Simulation summary

Holes in rhombohedral ordered In0.5Al0.5Sb (R3m, no. 160) was studied in r2SCAN + SOC (remark: The undoped crystal's own electrons and holes change the coefficient by 10 μV/K or more up to 10¹⁸ per cm³ at 900 K, and the second set's often at heavier doping and lower temperature too. Those values hang on the gap, and on giving electrons and holes the same relaxation time. r2SCAN usually makes a gap too narrow. HSE06 gives these bands a gap of 0.91 eV), where its peak τ-scaled power factor σS²/τ at 300 K equals 4.3 ×10¹⁰ W/(m K² s), its peak τ-scaled power factor σS²/τ at 600 K equals 15 ×10¹⁰ W/(m K² s) and its peak τ-scaled power factor σS²/τ at 900 K equals 28 ×10¹⁰ W/(m K² s).
Within r2SCAN+rVV10, cubic Ca3SnO(110) covered by orthorhombic W2C(111) is found to have a shortest nearest-neighbor distance across the interface of 1.96 Å and an interfacial dipole shift of 2.28 eV.
Within r2SCAN+rVV10, orthorhombic RbMnZrSe3 (Cmcm, no. 63) is found to have a Mn atomic magnetic moment μ(Mn) of 3.90 Bohr magnetons and a Zr atomic magnetic moment μ(Zr) of -0.30 Bohr magnetons.
C10H8Cl4N2Re (Pc) was studied in r2SCAN+rVV10, where its mean Bader atomic volume of nitrogen equals 12.0 Å^3, its mean Bader atomic volume of hydrogen equals 5.8 Å^3, its mean Bader atomic volume of rhenium equals 12.9 Å^3, its mean Bader atomic volume of carbon equals 10.7 Å^3 and its mean Bader atomic volume of chlorine equals 31.4 Å^3.
orthorhombic ordered MoIn0.5Ga0.5O4 (Imm2, no. 44) (at 7.5 GPa) was studied in MN15-L, where its density of states N(E) averaged over approximately EF ± 0.4 eV equals 0.191 states/eV per atom, its spin polarisation in the vicinity of the Fermi level equals 99.27 % and its maximum site-projected spin moment equals 1.412 Bohr magnetons.
The C-S pair (C_O–S_O) in monoclinic hafnia was studied in HSE06 (remark: a level of C_O–S_O may be missing; shallow levels aren't counted), where its min. stable charge state equals -2 e.
rhombohedral CdIrF6 (R-3, no. 148) was studied in r2SCAN, where its K0 equals 29 GPa.
CsYCdSe3 (Cmcm) was studied in r2SCAN, where its unit-cell edge length a equals 4.277 Å, its b equals 16.12 Å, its c-axis length equals 11.17 Å, its density equals 4.925 g cm⁻³ and its mean nearest-neighbor separation equals 2.840 Å. In the lab, it shows a = 4.239, b = 15.819, c = 11.064 Å (153 K, diffraction, on the paper's own axes) and a density of 5.114 g/cm³ (orthorhombic, 153 K, calculated from X-ray cell).
monoclinic Fe2TiO5 (ferric titanate) (C2/c, no. 15) was studied in r2SCAN+U, where its band gap pressure coefficient equals -0.8 meV/GPa, its theoretical band-gap deformation potential dE_g/d ln V equals 0.17 eV, its theoretical hydrostatic deformation potential of the lowest direct gap (dE/d ln V) equals 0.07 eV, its volume dependence of the magnetic moment, ∂ln m/∂ln V equals 0.12 and its bulk modulus B equals 204 GPa.
Tb2CuGe4O12 (P-1) (at 300 K) was studied in r2SCAN, where its phonon frequency below which 50% of the heat is carried for a grain size of 100 nm equals 64 cm⁻¹ and its phonon frequency below which 90% of the heat is carried for a grain size of 100 nm equals 233 cm⁻¹.
monoclinic Zr2Se2S (C2/c, no. 15) was studied in r2SCAN, where its absorption cross section per unit volume of a small sphere in water from 400 to 700 nm equals 18 μm²/μm³ and its absorption cross section per unit volume of a small sphere in water from 700 to 1350 nm equals 11 μm²/μm³.
Within r2SCAN+rVV10, CsHg3Br7 (C2/m) is found to have a hole eff. mass (b direction) of 1.6 mₑ, an effective mass of holes at an angle of 7° to [10−1] of 1.8 mₑ and an effective mass of holes at an angle of 24° to [101] of 8.8 mₑ.
rhombohedral TlFe3(SO4)2(OH)6 (R-3m, no. 166) was studied in r2SCAN+U, where its averaged Tl self-IFC equals 49 N/m, its averaged Fe self-IFC equals 262 N/m, its averaged H self-IFC equals 268 N/m, its averaged S self-IFC equals 1189 N/m and its averaged O self-IFC equals 369 N/m.
hexagonal Sr2FeGa3 (P63/mmc, no. 194) was studied in r2SCAN, where its average Bader charge of Sr equals 1.27 e, its average Bader charge of Fe equals -0.20 e and its average Bader charge of Ga equals -0.78 e.
orthorhombic Ac3TaO7 (Cmcm, no. 63) was studied in r2SCAN+rVV10, where its energy separation to the next conduction band at the CBM equals 0.36 eV, its minimum splitting between the top two valence bands near the VBM equals 0.00 eV, its smallest principal effective mass of holes equals 1.40 mₑ, its largest principal effective mass of holes equals 6.32 mₑ, its magnitude of the exchange splitting of the valence band edge equals 0.00 eV and its energy separation between the highest and second-highest valence bands at the VBM k-point equals 0.23 eV.
2H delafossite copper indium oxide (temperature: 300, grain: 50) was studied in Boltzmann equation in r2SCAN+U, where its r2SCAN+U BTE lattice thermal conductivity κ_lat at 300 K, averaged over x, y and z equals 31.13 W/mK, its lowest directional κL at 300 K (r2SCAN+U, phonon BTE) equals 26.43 W/mK, its lattice thermal conductivity anisotropy κ_max/κ_min at 300 K (r2SCAN+U, BTE) equals 1.53, its mean relative phonon linewidth at 300 K (BTE, r2SCAN+U) equals 1.11 %, its relative contribution of phonon coherences to the lattice thermal conductivity at 300 K (BTE, r2SCAN+U) equals 0.53 % and its mean phonon thermal conductivity κph at 300 K and 50 nm grain size calculated using r2SCAN with a Hubbard U correction equals 10.0 W/mK.